DFT results

In the lab, BaSnO3 (cubic perovskite, Pm-3m) shows a smallest direct gap of 3.1 eV (single crystal, optical transmission).
Task: estimate the DFT (r2SCAN) result for BaSnO3 (space group C2/c).
Answer: computed least direct gap with spin-orbit coupling 3.23 eV

Q: What does r2SCAN with HSE06 band edges give for N incorporated on the O sublattice in pyrochlore Bi2Pt2O7 (Wyck. 48f, x/a = 0.42, y/b = 0.12, z/c = 0.12)?
A: The transition level above valence band (0/-1) is 0.26 eV and the transition level below conduction band (0/-1) is 1.83 eV.

Q: What does TM give for YRuO3 (space group Pnma)?
A: The net magnetic moment is 0.20 μB/atom.

Task: estimate the DFT (r2SCAN) result for TiGe2O6 (space group C2/c).
Answer: elastic constant (C44) 50.8 GPa, elastic constant (C55) 57.9 GPa, elastic constant (C66) 65.5 GPa, elastic constant (C15) 13.6 GPa, elastic constant (C25) -4.1 GPa and elastic constant (C35) -1.6 GPa

Q: What does DFT (r2SCAN) give for AgAlO2 (space group R3m)?
A: The powder d is 18.7 pm/V, the largest d with pump and harmonic polarised alike is 27.0 pm/V and the Miller ratio is 0.272 pm/V.

Q: What does DFT (r2SCAN) give for Ti3Nb2V2N7 (space group R3m) (+2.25% biaxial strain in (0001), no Poisson relaxation) (remark: doubtful)?
A: The energy relative to the unstrained cell is 19.45 meV/atom.

Q: What does DFT (r2SCAN) give for NiSi9 (space group P-3)?
A: The density is 2.78 g/cm³, the energy above competing phases is 127 meV/atom, the cohesive energy is 4.64 eV/atom and the states at Fermi level is 0.14 per eV per atom.

Q: What does hybrid DFT (HSE06) give for Na2Li2ZnTeO6 (space group C2)?
A: The computed least direct gap is 4.58 eV, the computed band gap with spin-orbit coupling is 4.44 eV and the computed least direct gap with spin-orbit coupling is 4.59 eV.

Q: What does DFT (r2SCAN) give for CaWO4 (space group I41/amd)?
A: The electrons per atom (filled shells, W 5d) is 3.2, the band centre from the valence band top (filled shells, W 5d) is -3.31 eV, the electrons per atom (filled shells, O 2p) is 4.9 and the band centre from the valence band top (filled shells, O 2p) is -1.72 eV.

Task: estimate the evGW0 from r2SCAN result for MgSnP2 (space group I-42d).
Answer: least direct gap by evGW0 2.39 eV

Q: What does hybrid DFT (HSE06) give for P incorporated on the Si sublattice in MgAl2SiN4 (space group I-42m)?
A: The transition level above valence band (+1/0) is 4.40 eV and the transition level below conduction band (+1/0) is 0.08 eV.

Q: What does DFT (r2SCAN) give for Sc2MoCr (space group P4mm)?
A: The volume is 18.7 Å³/atom.

Q: What does DSH give for a neutral vacant O site (site 5 of 5) in TaVO5 (space group Pmc21) (28-atom supercell)?
A: The computed gap between filled and empty levels is 3.539 eV, the net spin moment of the cell is 2 μB and the largest spin moment on one atom is 0.832 μB.

Q: What does DFT (r2SCAN) give for NbNi2Ir (space group Pmmn)?
A: The volume is 13.1 Å³/atom.

Q: What does r2SCAN+rVV10 with HSE06 band edges give for the HfO2 (210) (polar orthorhombic hafnia type)/Ir (111) interface?
A: The electron barrier is 3.45 eV.

Task: estimate the DFT-PBEsol result for TiAuZnIn (space group F-43m) (remark: without LO-TO splitting).
Answer: highest zone-center phonon frequency 164 cm-1